Calculated properties

formula & space group & experimental value & functional & result \\
\hline
Cu3Ag & P4/mmm & - & DFT-r2SCAN & Drude plasma frequency 8.7 eV; root-mean-square Fermi velocity 1.16 ×10⁶ m/s; spin-summed density of states at the Fermi energy 0.28 per eV per atom; Eliashberg coupling constant λ 0.16; electron–phonon transport coupling constant λ$_{tr}$ 0.16; phonon energy at 50% of the integrated transport EPC strength λ$_{tr}$ 14 meV \\
cubic La$_4$As$_3$ & I$\bar{4}$3d, #220 & - & DFT-r2SCAN & Drude plasma frequency 2.2 eV; root-mean-square Fermi velocity 0.22 ×10⁶ m/s; ħω_ln 10 meV; Allen–Dynes root-mean-square phonon frequency ω$_2$ 12 meV; product λ⟨ω²⟩ of electron-phonon coupling strength and mean-square phonon energy 120 meV²; median phonon energy weighted by α²F(ω)/ω 9.8 meV \\
orthorhombic PtLaSi$_2$ & Cmcm, #63 & - & DFT-r2SCAN & Drude plasma frequency 4.6 eV; root-mean-square Fermi velocity 0.71 ×10⁶ m/s; spin-summed density of states at the Fermi energy 0.31 per eV per atom; Eliashberg coupling constant λ 0.36; electron–phonon transport coupling constant λ$_{tr}$ 0.36; phonon energy at 50% of the integrated transport EPC strength λ$_{tr}$ 21 meV \\
orthorhombic Ru$_2$Y$_3$Ge$_3$ & Cmcm, #63 & - & DFT-r2SCAN & Drude plasma frequency 2.2 eV; root-mean-square Fermi velocity 0.30 ×10⁶ m/s; spin-summed density of states at the Fermi energy 0.41 per eV per atom; Eliashberg coupling constant λ 0.37; electron–phonon transport coupling constant λ$_{tr}$ 0.36; phonon energy at 50% of the integrated transport EPC strength λ$_{tr}$ 15 meV \\
orthorhombic PdMg$_2$Sr & Cmcm, #63 & - & DFT-r2SCAN & Drude plasma frequency 4.5 eV; root-mean-square Fermi velocity 0.58 ×10⁶ m/s; spin-summed density of states at the Fermi energy 0.59 per eV per atom; Eliashberg coupling constant λ 0.32; electron–phonon transport coupling constant λ$_{tr}$ 0.30; phonon energy at 50% of the integrated transport EPC strength λ$_{tr}$ 12 meV \\
padmaite (PdBiSe) & - & - & PBEsol with spin–orbit coupling & Drude plasma frequency 3.0 eV; root-mean-square Fermi velocity 0.39 ×10⁶ m/s; spin-summed density of states at the Fermi energy 0.48 per eV per atom; Eliashberg coupling constant λ 0.40; electron–phonon transport coupling constant λ$_{tr}$ 0.39; phonon energy at 50% of the integrated transport EPC strength λ$_{tr}$ 12 meV \\
LaRhBN & P4/nmm & - & DFT-r2SCAN & Drude plasma frequency 3.9 eV; root-mean-square Fermi velocity 0.64 ×10⁶ m/s; ħω_ln 26 meV; Allen–Dynes root-mean-square phonon frequency ω$_2$ 44 meV; product λ⟨ω²⟩ of electron-phonon coupling strength and mean-square phonon energy 560 meV²; median phonon energy weighted by α²F(ω)/ω 24 meV \\
orthorhombic Ni$_4$Pr$_3$Ge$_4$ & Immm, #71 & - & DFT-r2SCAN & plasma frequency along the a axis 4.2 eV; ω$_p$ (E ∥ b) 3.8 eV; ħω_p,c 2.8 eV \\
cubic Sn$_4$Ir$_4$Sr$_3$ & I$\bar{4}$3m, #217 & - & DFT-r2SCAN & Drude plasma frequency 2.1 eV; root-mean-square Fermi velocity 0.21 ×10⁶ m/s; ħω_ln 12 meV; Allen–Dynes root-mean-square phonon frequency ω$_2$ 14 meV; product λ⟨ω²⟩ of electron-phonon coupling strength and mean-square phonon energy 120 meV²; median phonon energy weighted by α²F(ω)/ω 12 meV \\
tetragonal Co$_2$YB$_2$ & I4/mmm, #139 & - & DFT-r2SCAN & plasma frequency along the a axis 3.9 eV; ħω_p,c 5.1 eV \\
orthorhombic IrB & Cmcm, #63 & - & DFT-r2SCAN & plasma frequency along the a axis 4.3 eV; ω$_p$ (E ∥ b) 2.9 eV; ħω_p,c 3.7 eV \\
NbW6Mo & P4/mmm & - & PBEsol with spin–orbit coupling & Drude plasma frequency 6.2 eV; root-mean-square Fermi velocity 0.77 ×10⁶ m/s; ħω_ln 20 meV; Allen–Dynes root-mean-square phonon frequency ω$_2$ 22 meV; product λ⟨ω²⟩ of electron-phonon coupling strength and mean-square phonon energy 110 meV²; median phonon energy weighted by α²F(ω)/ω 21 meV \\
C49 HfSi2 & Cmcm & plasma energy 1.5 eV (Drude parameters from optical data collated by Nava et al.) & PBEsol with spin–orbit coupling & plasma frequency along the a axis 4.0 eV; ω$_p$ (E ∥ b) 2.5 eV; ħω_p,c 4.4 eV \\
La5BiTe4 & I4/mmm & - & PBEsol with spin–orbit coupling & Drude plasma frequency 4.1 eV; root-mean-square Fermi velocity 0.60 ×10⁶ m/s; spin-summed density of states at the Fermi energy 0.59 per eV per atom; Eliashberg coupling constant λ 0.32; electron–phonon transport coupling constant λ$_{tr}$ 0.39; phonon energy at 50% of the integrated transport EPC strength λ$_{tr}$ 10 meV \\
tetragonal Pt$_5$MgAs & P4/mmm, #123 & - & PBEsol with spin–orbit coupling & Drude plasma frequency 3.7 eV; root-mean-square Fermi velocity 0.42 ×10⁶ m/s; ħω_ln 12 meV; Allen–Dynes root-mean-square phonon frequency ω$_2$ 14 meV; product λ⟨ω²⟩ of electron-phonon coupling strength and mean-square phonon energy 50 meV²; median phonon energy weighted by α²F(ω)/ω 12 meV \\
orthorhombic Ga$_4$CuPdSc$_2$ & Amm2, #38 & - & DFT-r2SCAN & Drude plasma frequency 3.4 eV; root-mean-square Fermi velocity 0.48 ×10⁶ m/s; spin-summed density of states at the Fermi energy 0.30 per eV per atom; Eliashberg coupling constant λ 0.26; electron–phonon transport coupling constant λ$_{tr}$ 0.28; phonon energy at 50% of the integrated transport EPC strength λ$_{tr}$ 17 meV \\
cubic Ni$_2$TiMg$_3$ & Fd$\bar{3}$m, #227 & - & DFT-r2SCAN & Drude plasma frequency 2.7 eV; root-mean-square Fermi velocity 0.32 ×10⁶ m/s; ħω_ln 23 meV; Allen–Dynes root-mean-square phonon frequency ω$_2$ 26 meV; product λ⟨ω²⟩ of electron-phonon coupling strength and mean-square phonon energy 120 meV²; median phonon energy weighted by α²F(ω)/ω 24 meV \\
hexagonal PdNiP & P$\bar{6}$2m, #189 & - & DFT-r2SCAN & Drude plasma frequency 4.0 eV; root-mean-square Fermi velocity 0.34 ×10⁶ m/s; ħω_ln 13 meV; Allen–Dynes root-mean-square phonon frequency ω$_2$ 19 meV; product λ⟨ω²⟩ of electron-phonon coupling strength and mean-square phonon energy 220 meV²; median phonon energy weighted by α²F(ω)/ω 12 meV \\
orthorhombic CoErSi$_2$ & Cmcm, #63 & - & DFT-r2SCAN & plasma frequency along the a axis 5.2 eV; ω$_p$ (E ∥ b) 2.8 eV; ħω_p,c 6.0 eV \\
hexagonal Pd$_3$La$_7$ & P6$_3$mc, #186 & - & DFT-r2SCAN & Drude plasma frequency 1.9 eV; root-mean-square Fermi velocity 0.21 ×10⁶ m/s; spin-summed density of states at the Fermi energy 0.93 per eV per atom; Eliashberg coupling constant λ 0.82; electron–phonon transport coupling constant λ$_{tr}$ 0.81; phonon energy at 50% of the integrated transport EPC strength λ$_{tr}$ 7.0 meV \\
La2MgCu2 & P4/mbm & - & DFT-r2SCAN & Drude plasma frequency 3.4 eV; root-mean-square Fermi velocity 0.34 ×10⁶ m/s; spin-summed density of states at the Fermi energy 0.92 per eV per atom; Eliashberg coupling constant λ 0.75; electron–phonon transport coupling constant λ$_{tr}$ 0.75; phonon energy at 50% of the integrated transport EPC strength λ$_{tr}$ 8.8 meV \\
orthorhombic PtRhMo$_2$ & Pmm2, #25 & - & DFT-r2SCAN & plasma frequency along the a axis 7.0 eV; ω$_p$ (E ∥ b) 6.0 eV; ħω_p,c 4.8 eV \\
tetragonal Ag$_2$YbSi$_2$ & I4/mmm, #139 & - & DFT-r2SCAN & plasma frequency along the a axis 4.3 eV; ħω_p,c 5.0 eV \\
tetragonal Ga$_6$Er & P4/nbm, #125 & - & DFT-r2SCAN & plasma frequency along the a axis 5.3 eV; ħω_p,c 3.4 eV \\
tetragonal RhTa$_8$ & I4/mmm, #139 & - & DFT-r2SCAN & Drude plasma frequency 5.1 eV; root-mean-square Fermi velocity 0.48 ×10⁶ m/s; spin-summed density of states at the Fermi energy 0.77 per eV per atom; Eliashberg coupling constant λ 0.53; electron–phonon transport coupling constant λ$_{tr}$ 0.52; phonon energy at 50% of the integrated transport EPC strength λ$_{tr}$ 15 meV \\
tetragonal InNb$_8$ & I4/mmm, #139 & - & DFT-r2SCAN & plasma frequency along the a axis 3.5 eV; ħω_p,c 6.0 eV \\
hexagonal Nb$_5$N$_6$ & P6$_3$/mcm, #193 & - & DFT-r2SCAN & Drude plasma frequency 2.8 eV; root-mean-square Fermi velocity 0.28 ×10⁶ m/s; spin-summed density of states at the Fermi energy 0.43 per eV per atom; Eliashberg coupling constant λ 1.17; electron–phonon transport coupling constant λ$_{tr}$ 1.19; phonon energy at 50% of the integrated transport EPC strength λ$_{tr}$ 22 meV \\
orthorhombic AlSr$_2$Si$_3$ & Imm2, #44 & - & DFT-r2SCAN & plasma frequency along the a axis 4.9 eV; ω$_p$ (E ∥ b) 3.4 eV; ħω_p,c 3.1 eV \\
monoclinic Ti$_2$PdS$_4$ & C2/m, #12 & - & DFT-r2SCAN & Drude plasma frequency 2.0 eV; root-mean-square Fermi velocity 0.35 ×10⁶ m/s; spin-summed density of states at the Fermi energy 0.22 per eV per atom; Eliashberg coupling constant λ 0.32; electron–phonon transport coupling constant λ$_{tr}$ 0.33; phonon energy at 50% of the integrated transport EPC strength λ$_{tr}$ 16 meV \\
rhombohedral InBi$_2$Te$_4$ & R$\bar{3}$m, #166 & - & PBEsol with spin–orbit coupling & Drude plasma frequency 3.6 eV; root-mean-square Fermi velocity 0.47 ×10⁶ m/s; spin-summed density of states at the Fermi energy 0.74 per eV per atom; Eliashberg coupling constant λ 1.25; electron–phonon transport coupling constant λ$_{tr}$ 1.28; phonon energy at 50% of the integrated transport EPC strength λ$_{tr}$ 8.8 meV \\
tetragonal Al$_6$AuPtLa$_2$ & P4mm, #99 & - & DFT-r2SCAN & Drude plasma frequency 4.0 eV; root-mean-square Fermi velocity 0.55 ×10⁶ m/s; spin-summed density of states at the Fermi energy 0.43 per eV per atom; Eliashberg coupling constant λ 0.42; electron–phonon transport coupling constant λ$_{tr}$ 0.40; phonon energy at 50% of the integrated transport EPC strength λ$_{tr}$ 13 meV \\
CaNiSi2 & Cmcm & - & DFT-r2SCAN & Drude plasma frequency 5.0 eV; root-mean-square Fermi velocity 0.65 ×10⁶ m/s; spin-summed density of states at the Fermi energy 0.38 per eV per atom; Eliashberg coupling constant λ 0.42; electron–phonon transport coupling constant λ$_{tr}$ 0.44; phonon energy at 50% of the integrated transport EPC strength λ$_{tr}$ 19 meV \\